the tetragonal Ni5Ga2Sb (100) surface (I4/mmm, #139) (3.7-Å-thick slab) was studied in DFT-LDA, where its vacuum work function equals 4.66 eV.

Within r²SCAN+rVV10, TiP2O6F2 (P-3) is found to have a ΔE(VB1–VB2) of 0.03 eV.

Within DFT (r2SCAN), Mg5RhPb (P4/mmm) is found to have a magnetic moment per atom of 0.00 μB/atom.

orthorhombic TaNb2V2 (Cmcm, #63) was studied in PET-MAD-S 1.6 (machine-learned potential), where its polycrystalline transverse sound velocity equals 1.647 km/s and its Debye temperature from elastic constants equals 218.9 K.

monoclinic Ni3PdPt (C2/m, #12) was studied in DFT (r2SCAN), where its average volume per atom equals 12.8 Å³/atom.

tetragonal NbRh4Pt4 (I4/mmm, #139) was studied in DFT (r2SCAN), where its ρλ along the worst axis equals 8.47 ×10⁻¹⁶ Ω m².

Within r²SCAN+rVV10, Pbcn W2C(101) on P-3m1 La2O2S(0001) is found to have a closest atomic contact across the interface of 2.00 angstrom and an interfacial dipole energy of 2.01 eV.

Within r²SCAN + SOC, mobile electrons in stannite-type Cu2HgGeS4 (remark: The undoped crystal's own electrons and holes change the coefficient by 10 μV/K or more up to 10¹⁸ per cm³ at 600 K and up to 10¹⁹ at 900 K, and the second set's often at heavier doping and lower temperature too. Those values hang on the gap, and on giving electrons and holes the same relaxation time. r2SCAN usually makes a gap too narrow. HSE06 gives these bands a gap of 1.09 eV) is found to have a highest power factor normalised by the relaxation time at 300 K of 1.8 ×10¹⁰ W/(m K² s), a highest power factor normalised by the relaxation time at 600 K of 7.8 ×10¹⁰ W/(m K² s) and a highest power factor normalised by the relaxation time at 900 K of 18 ×10¹⁰ W/(m K² s).

monoclinic Rb2UBr5F (Cm, #8) was studied in r²SCAN+U, where its Nv at 300 K equals 2.5e+20 per cm³, its ΔE to next VB (same spin) equals 0.05 eV and its depth of the opposite-spin valence-band top below the VBM equals 1.06 eV.

orthorhombic Na2GeSiS4 (Pmn2_1, #31) was studied in DFT (r2SCAN), where its a-axis electron effective mass equals 0.37 m0, its electron effective mass along [010] equals 0.63 m0 and its electron effective mass along c equals 1.2 m0.

Within DFT (r2SCAN), the (001) surface of CaO2 (I4/mmm) (ending in O over Ca) is found to have an outward relaxation of surface O atoms relative to the slab center of 0.01 angstrom.

Within DFT (r2SCAN), monoclinic PdAuSe4 (C2/m, #12) is found to have an enthalpy of formation of -0.14 eV atom⁻¹.

Within DFT (r2SCAN), the 119Sn Mössbauer spectrum of SnTeO4 (Pnc2) is found to have a Sn isomer shift relative to CaSnO3 or SnO2 of 0.20 mm/s, a quadrupole splitting ΔEQ of Sn of 0.52 mm/s, a tin electric field gradient (Vzz) of -5.84 ×10²¹ V/m² and an EFG asymmetry parameter η at the Sn site of 0.72.

Within DFT (PBEsol), tetragonal SrY2Cl8 (P4/mmm, #123) is found to have a c33 of 58.52 GPa, a c44 of 9.36 GPa, an isotropic Poisson ratio (VRH) of 0.306, a longitudinal sound velocity vl (polycrystalline) of 4.436 km/s, a polycrystalline transverse sound velocity of 2.346 km/s and a Debye temperature from elastic constants of 262.9 K.

Within r²SCAN+rVV10, PtGe2(010) on InGaO3(11-20) (remark: this method failed a lab check: work of separation) is found to have a work of separation W_sep of 1.82 J/m^2.

CuNbN2 (R-3m) was studied in HSE06 + SOC, where its intrinsic a-axis thermopower at 600 K equals 131 uV/K, its intrinsic a-axis thermopower at 900 K equals 16 uV/K, its Seebeck coefficient along c at zero doping and T = 600 K equals -160 uV/K and its Seebeck coefficient along c at zero doping and T = 900 K equals -73 uV/K.

YScRh2Ga4 (Amm2) was studied in DFT (r2SCAN), where its Y 4d contribution to N(EF) in states per eV per Y atom equals 0.75, its Sc 3d contribution to N(EF) in states per eV per Sc atom equals 0.90, its Rh 4d contribution to N(EF) in states per eV per Rh atom equals 0.50, its Ga 4s contribution to N(EF) in states per eV per Ga atom equals 0.043 and its Ga 4p contribution to N(EF) in states per eV per Ga atom equals 0.42.

Pt(100) on YPt2(111), coincidence cell 4 was studied in r²SCAN+rVV10, where its work of separation W_sep equals 4.88 J/m^2, its closest atomic contact across the interface equals 2.62 angstrom and its ΔΦ (Pt relative to YPt2) equals 2.04 eV.

Within r²SCAN with HSE06 band edges, the point defect v(O) in orthorhombic Sr2LaGaO5 (Fmmm, #69) (Wyckoff 8e, x = 0.25, y = 0.25, z = 0) (remark: further charges may be stable) is found to have a ZPL (h⁺ capture at q = +1) of 3.43 eV, a lattice reorganization energy λ (h⁺ capture, initial q = +1) of 0.94 eV, an average phonon energy ⟨ħω⟩ for hole trapping at a defect of charge +1 of 43 meV, a lower bound on the HR factor for hole capture at charge +1 of 21.8, a classical activation energy for non-radiative capture of a hole by the defect with charge +1 of 1.63 eV and a photoluminescence peak energy for radiative recombination of a valence-band hole with the defect in charge state +1 of 2.48 eV.

cinnabar-type cadmium telluride ((10-10) in-plane biaxial strain of -1.2%) was studied in Stillinger-Weber (force field), where its average volume per atom equals 32.1 Å³/atom. In the lab, unstrained CdTe (F-43m) shows a volume of 34.01 Å³/atom (diffraction).

Within r²SCAN+rVV10, orthorhombic C16H16O7 (Fdd2, #43) is found to have a distance to the convex hull of 285 meV per atom, an atomisation energy per atom of 4.94 eV atom⁻¹ and a crystallographic density Dx of 1.59 g/cm3.

Within r²SCAN+rVV10 shifted to the HSE06 gap, orthorhombic Na3Br2Cl (Immm, #71) is found to have a RI (long-wavelength limit) of 1.66, an optical permittivity ε_opt of 2.76, a refractive index at 589 nm of 1.68, a birefringence Δn at long wavelengths of 0.001, a birefringence at 589 nm of 0.001 and a νd of 40.

stibnite antimony sulfide was studied in r²SCAN+rVV10 and r²SCAN, where its frequency of the strongest IR mode equals 111 cm⁻¹, its maximum IR mode intensity equals 1521 km/mol, its total infrared intensity equals 3950 km/mol and its highest polar longitudinal optical phonon frequency equals 345 cm⁻¹.

UTi2 (Fd-3m) was studied in hybrid DFT (HSE06), where its DOS near EF (about ±0.2 eV) equals 1.191 states/eV per atom.

Within MACE-MPA-0+D3(BJ) (machine-learned potential), monoclinic zinc tungstate (P2/c, #13) (uniaxial [010] strain of -1%) is found to have a lowest optical-branch frequency at the BZ center (negative for an imaginary mode) of 99.19 cm⁻¹.

Within rev-vdW-DF2, the point defect Ta(Hf) in tetragonal dihafnium silicide (I4/mcm, #140) (1 out of 16) (remark: doubtful: it includes the strain energy of another functional's geometry) is found to have a ΔE_sub of 0.26 eV.

orthorhombic cobalt digermanide (Cmce, #64) was studied in DFT (r2SCAN), where its shear modulus G equals 77 GPa and its elastic modulus (E) equals 197 GPa.

Within DFT (r2SCAN), hexagonal La6CoGa2 (P-62m, #189) is found to have an intraband plasma frequency of 2.35 eV, a Fermi velocity vF (rms) of 2.18 ×10⁵ m/s, a ρλ of 21.9 ×10⁻¹⁶ Ω m², a minimum plasma energy ħω_p of 1.93 eV, a maximum plasma frequency of 3.01 eV and a ρ0λ along the best axis of 14.1 ×10⁻¹⁶ Ω m².

Ag3CuIn4Te8 (P-4) was studied in HSE06 + SOC, where its thermopower S (undoped, T = 600 K) equals -431 uV/K and its thermopower S (undoped, T = 900 K) equals -283 uV/K.

tetragonal La2CuCdAs2O2 (P-4m2, #115) was studied in DFT (r2SCAN), where its intraband plasma frequency equals 2.46 eV, its Fermi velocity vF (rms) equals 4.67 ×10⁵ m/s, its ρλ equals 38.5 ×10⁻¹⁶ Ω m², its minimum plasma energy ħω_p equals 0.58 eV, its maximum plasma frequency equals 2.98 eV and its ρ0λ along the best axis equals 26.2 ×10⁻¹⁶ Ω m².

Within r²SCAN+rVV10, BaCuInSe3 (Cmcm) is found to have a distance to the convex hull of 48 meV per atom, an atomisation energy per atom of 3.98 eV atom⁻¹ and a crystallographic density Dx of 6.23 g/cm3.

Within DFT (PBEsol), the tetragonal BaMnP (100) surface (P4/nmm, #129) (9.4-Å-thick slab) is found to have a surface energy γ of 1.04 J/m^2.